Task: estimate the r2SCAN with HSE06 band edges result for F_S in ordered CuIn0.5Ga0.5S2 (I-4, #82) (in the growth that favours it most) (remark: further charges may be stable).
Answer: defect formation energy with EF halfway between the VBM and CBM 1.14 eV

Task: estimate the r²SCAN result for Zr2V2C3Si (Imm2).
Answer: volume 12.6 Å3/atom

Q: What does HSE give for SnSi2As4 (P-42m, #111)?
A: The optical permittivity ε_opt is 13.9, the optical refractive index is 3.73, the optical birefringence is 0.238, the below-bandgap Fresnel reflectance is 0.333 and the clamped-ion polarisability is 32.4 Å³ per formula unit.

Task: estimate the r2SCAN+U+rVV10 result for InMnPbCl5 (C2/c, #15).
Answer: Weiss temperature -4.4 K

Q: What does r²SCAN give for TiCuKSeS2 (P21/m, #11)?
A: The shortest Cu–S distance is 2.25 Å, the shortest Cu–Se distance is 2.43 Å, the shortest Ti–S distance is 2.47 Å and the shortest K–S distance is 3.15 Å.

Task: estimate the r²SCAN result for CuHfSc2 (P4/mmm, #123).
Answer: abs. cross section per particle volume (small sphere in water, 400–700 nm) 22 μm²/μm³ and abs. cross section per particle volume (small sphere in water, 700–1350 nm) 5.4 μm²/μm³

Q: What does MS0 give for Sn substituting for Zn in stannite Cu2ZnGeSe4 (I-42m) (1 in 4) (remark: doubtful: it includes the strain energy of another functional's geometry)?
A: The energy of substitution is 1.77 eV.

Q: What does HSE06+D3(BJ) give for SbAsS3 (Pmn21, #31)?
A: The theoretical energy band gap is 1.65 eV.
In the lab, SbAsS3 (amorphous) shows an optical gap of 1.93 eV (film, 298 K, indirect allowed Tauc fit, as-prepared, optical transmission).

Task: estimate the LAK result for Sn2Ca2SiP (P4mm, #99) (remark: doubtful: it includes the strain energy of another functional's geometry).
Answer: formation energy per atom -0.39 eV per atom

Q: What does r2SCAN+rVV10 give for MoTe2 (P-6m2, #187)?
A: The pressure coefficient of the highest-frequency mode is 2.1 cm-1/GPa, the mode gamma of the highest-energy phonon is 0.21, the minimum mode Grüneisen parameter for frequencies at or above 50 cm-1 is 0.15 and the bulk modulus is 29 GPa.
Measurements on MoTe2 (P63/mmc) find a bulk modulus of 39.4 GPa (by x-ray diffraction under pressure, on a powder).

Task: estimate the DFT-LDA result for SnIn3Au2Cu2 (Pmm2, #25).
Answer: density of states within about 0.2 eV of the Fermi energy 0.321 states/eV per atom

Task: estimate the r²SCAN result for ordered Mg0.5Zn0.5O (Pmc21, #26).
Answer: average linear thermal expansion coefficient at 100 K 0.0 ppm/°C, average linear thermal expansion coefficient at 200 K 2.7 ppm/°C, average linear thermal expansion coefficient at 300 K 4.7 ppm/°C, average linear thermal expansion coefficient at 400 K 5.7 ppm/°C, average linear thermal expansion coefficient at 500 K 6.3 ppm/°C and average linear thermal expansion coefficient at 700 K 6.8 ppm/°C

Task: estimate the r2SCAN+rVV10 result for TiCo2Te3 (P21/m, #11).
Answer: DOS at the Fermi level (SOC included) 0.36 per eV per atom

Q: What does r2SCAN+U shifted to the HSE06 gap give for V2CoSrNa2O8 (P21/c, #14)?
A: The direct absorption onset at α = 1 μm⁻¹ is 4.05 eV, the theoretical blueshift of the absorption onset from the bandgap is 0.26 eV, the direct absorption onset at α = 10 μm⁻¹ is 4.45 eV, the direct contribution to the absorption coefficient at 589 nm is 0.00 per μm and the ideal solar cell efficiency for a 0.5 μm thick absorber with direct absorption only is 0.0 %.

Task: estimate the r²SCAN result for Ir2TaZrSr (I-4m2, #119).
Answer: Zr quadrupolar coupling magnitude 54.6 MHz, maximum zirconium nuclear quadrupole resonance (NQR) frequency 16.4 MHz, Vzz at the Ta nucleus 22.4 ×10²¹ V/m², Ta-site field-gradient asymmetry parameter 0.00, Ta quadrupolar coupling magnitude 1720 MHz and maximum tantalum nuclear quadrupole resonance (NQR) frequency 369 MHz

Q: What does r²SCAN give for Zn2AuCa3 (P4/mmm, #123)?
A: The reflection dip wavelength λ_dip is 530 nm and the reflectivity at the bottom of the spectral dip is 41 %.

Task: estimate the r²SCAN result for the (10-10) surface of delta-Pd2Al3 (P-3m1) (ending in PdAl over PdAl).
Answer: vacuum work function 4.36 eV

Task: estimate the r²SCAN result for GaAu11Ca (C2/m, #12).
Answer: Ca-3d N(EF) per eV per Ca atom 0.23, Au-5d N(EF) per eV per Au atom 0.077, Ga-4s N(EF) per eV per Ga atom 0.090 and Ga-4p N(EF) per eV per Ga atom 0.41

Q: What does HSE give for RhRbH4 (P-1, #2)?
A: The theoretical energy band gap is 2.40 eV.

Q: What does r²SCAN give for SnAuMg6 (P4/mmm, #123)?
A: The reflection dip wavelength λ_dip is 570 nm and the reflectivity at the bottom of the spectral dip is 71 %.

Task: estimate the r2SCAN and r2SCAN+rVV10 result for ordered Mg0.25Hg0.25Zn0.5Se (I-42m, #121).
Answer: ordinary refractive index 2.544 and refractive index for polarisation parallel to the c-axis 2.558

Task: estimate the r²SCAN result for double perovskite RuLa2LiO6.
Answer: n(O 2p) per atom summed over filled states 4.8 and O 2p-band center vs. VBM (occupied states) -2.63 eV

Q: What does r²SCAN give for Al4Au3La2Si2 (Cmmm, #65)?
A: The Vzz at the La nucleus is 5.34 ×10²¹ V/m², the La quadrupolar coupling magnitude is 26.6 MHz, the maximum lanthanum nuclear quadrupole resonance (NQR) frequency is 5.70 MHz and the Vzz at the Si nucleus is 3.20 ×10²¹ V/m².

Task: estimate the r2SCAN+rVV10 result for Rb6At2Cl3 (C2/m, #12).
Answer: formation energy relative to the convex hull 53 meV per atom, density ρ 3.42 g/cm3 and formation energy with SOC -1.701 eV per atom

Task: estimate the evGW0 result for CdK4As2 (R-3m, #166).
Answer: theoretical energy band gap 1.88 eV

Q: What does r²SCAN give for hcp Rh (remark: without LO-TO splitting)?
A: The highest phonon wavenumber at q = 0 (without LO–TO splitting) is 245 cm-1.

Task: estimate the r²SCAN result for Al3Cu2NiZr2Sc (Amm2, #38).
Answer: C44 65.7 GPa, C55 100 GPa and C66 99.3 GPa

Task: estimate the r²SCAN result for the (111) surface of VWMo2 (Fm-3m) (ending in Mo over W and, on the other side, ending in V over Mo).
Answer: mean E_surf 3.44 J m-2 and mean tensile surface stress averaged over in-plane directions 1.2 N/m

Task: estimate the r²SCAN result for In3CuPt2La3 (P-62m, #189).
Answer: shear modulus μ 35.5 GPa, E-modulus 93.5 GPa, Poisson coefficient 0.32, density ρ 9.41 g/cm3, bulk modulus (K) 84.1 GPa and universal anisotropy 0.54

Task: estimate the r²SCAN result for Bi2O3 (R-3c, #167).
Answer: Vzz at the Bi nucleus -45.4 ×10²¹ V/m², Bi-site field-gradient asymmetry parameter 0.00, Bi quadrupolar coupling magnitude 463 MHz, maximum bismuth nuclear quadrupole resonance (NQR) frequency 77.2 MHz, Vzz at the O nucleus -4.86 ×10²¹ V/m² and O-site field-gradient asymmetry parameter 0.19

Task: estimate the r²SCAN result for AuNiGe2 (P-3m1, #164).
Answer: formation energy per atom -0.09 eV per atom

Task: estimate the r²SCAN result for Sr2GeO4 (P21/c, #14) (at 300 K).
Answer: median heat-carrier MFP 15 nm, median group velocity vg of the heat carriers 2.6 km s⁻¹ and median heat-carrier lifetime 4.6 ps